AgI (P3m1) by HSEsol => calculated band gap 1.4 eV; vs observed: AgI (P63mc): band gap 2.8 eV
Fe4SiP (P-6) by DFT-r2SCAN => net magnetic moment 1.3 μB/atom
CoZr4P (P4/mcc) by r2SCAN+rVV10 => share of sunlight that a flat surface absorbs 40 %, plasmonic quality −ε1/ε2 at 633 nm 0.03, reflectance at 633 nm 55 %
cubic Na3SbSe4 (I-43m), +1.5% biaxial strain in the (001) plane by PET-OMat-S (machine-learned potential) => energy relative to the unstrained cell 1.137 meV/atom, mean in-plane stress, positive in tension 0.449 GPa
VNa3Se4 (I-43m) by r2SCAN+rVV10 => net magnetic moment 0.0 μB/atom
TiInN2 (P4/mmm), 1 + 1 superlattice by DFT-PBEsol => elastic Debye temperature 574.6 K
Y4SiBi3 (I4/mmm) by DFT-r2SCAN => volume 30 Å³/atom
LiGaSiO4 (Imma) by DFT-r2SCAN => calculated least direct gap 4.01 eV